1. CeCuOTe [P2$_{1}$/m, no. 11]: r²SCAN total magnetic moment per atom 0.25 μ_B/atom
2. RuAg$_{2}$Cu$_{3}$ [P3m1, no. 156], -1.2% (0001) biaxial strain: r²SCAN (remark: doubtful) total magnetic moment per atom 0.17 μ_B/atom
3. ThGeTe [I4/mmm, no. 139]: r²SCAN total magnetic moment per atom 0.00 μ_B/atom
4. cubic indium(III) phosphide [F-43m, no. 216]: r²SCAN total magnetic moment per atom 0.00 μ_B/atom
5. CrTe$_{2}$ (chromium ditelluride) [P6$_{3}$/mmc, no. 194]: r²SCAN+rVV10 total magnetic moment per atom 0.00 μ_B/atom; vs experimental value: CrTe2 (P-3m1): saturation moment per atom = 0.5667 μB
6. Ti$_{2}$Nb$_{11}$B$_{11}$O$_{48}$ [C2, no. 5]: r²SCANh total magnetic moment per atom 0.00 μ_B/atom
7. Pd3Au2Hg2Cd4 [Cmmm]: r²SCAN total magnetic moment per atom 0.00 μ_B/atom
8. Cs3La2CeSe6 [C2/m, monoclinic]: r²SCAN+rVV10 total magnetic moment per atom 0.08 μ_B/atom
9. CrNiF$_{6}$ [R-3, no. 148], -2% (0001) biaxial strain: r²SCAN+rVV10 total magnetic moment per atom 0.00 μ_B/atom
10. EuMn(CO3)2 [R-3]: r²SCAN+U total magnetic moment per atom 0.20 μ_B/atom
11. Cs$_{2}$AgF$_{4}$ [Cmce, no. 64]: GGA-PBE total magnetic moment per atom 0.14 μ_B/atom; vs experimental value: saturation moment per atom = 0.1286 μB (saturation magnetization)
12. ScCo$_{4}$Cu [F-43m, no. 216]: r²SCAN total magnetic moment per atom 0.99 μ_B/atom
13. HfTi$_{2}$Zn [P4/mmm, no. 123]: r²SCAN total magnetic moment per atom 0.00 μ_B/atom
14. ilmenite-type sodium manganese trichloride: WC total magnetic moment per atom 1.00 μ_B/atom
15. Mg$_{4}$MnSTe$_{4}$(100) surface [I-4, no. 82], 4.9 Å thick: HISS total magnetic moment per atom 0.50 μ_B/atom
16. Zr$_{2}$Nb$_{2}$Pt [I4/mmm, no. 139]: r²SCAN total magnetic moment per atom 0.00 μ_B/atom
17. MnAl$_{2}$Sb$_{2}$(PO$_{4}$)$_{6}$ [R-3, no. 148]: r²SCAN+U total magnetic moment per atom 0.14 μ_B/atom
18. CaFe$_{2}$Si$_{2}$ [I4/mmm, no. 139], ε_[100] = -2%, uniaxial: HSE12 total magnetic moment per atom 1.20 μ_B/atom
19. Fe$_{7}$Ge [Fm-3m, no. 225]: HSE total magnetic moment per atom 2.52 μ_B/atom
20. Ti2Mn2Ir2GeSi [P-4m2]: r²SCAN total magnetic moment per atom 0.00 μ_B/atom
21. V$_{2}$Ni$_{9}$Sn [P4/mmm, no. 123]: r²SCAN total magnetic moment per atom 0.13 μ_B/atom
22. Yb5CuSn3 [P63/mcm]: r²SCAN total magnetic moment per atom 0.00 μ_B/atom
23. Nb$_{5}$Se$_{8}$ [C2/m, no. 12]: r²SCAN+rVV10 total magnetic moment per atom 0.00 μ_B/atom
24. Al$_{2}$SeO$_{6}$ [P4$_{2}$/mnm, no. 136]: HSE total magnetic moment per atom 0.00 μ_B/atom